DFT results

crystal; functional; mean atomic volume [Å3/atom]; measured
cuprite (Cu₂O); r2SCAN+U; 12.9; volume = 12.96 Å³/atom (diffraction)